Calculated properties

| crystal | space group | experimental value | method | result |
|---|---|---|---|---|
| rock-salt CaTe | Fm-3m | volume = 31.93 Å³/atom (diffraction) | PW91 | volume per atom 33 Å³ per atom |
| orthorhombic V3Sn | Cmcm, orthorhombic | - | r2SCAN | max. atomic moment 0.95 Bohr magnetons; μ0M 0.00 T; magnitude of the spin polarisation P at the Fermi energy 0.0 %; min(E_non-FM) − EFM -100 meV per magnetic atom |
| mixed-valence perovskite CsAuCl3 | - | - | r2SCAN+rVV10 | volumetric mass density 4.98 g/cc; cohesive energy of the solid 3.03 eV atom⁻¹ |
| cubic Ba3PbSe4 | Pm-3m, cubic | - | LDA | formation energy from the elements -1.7 eV atom⁻¹ |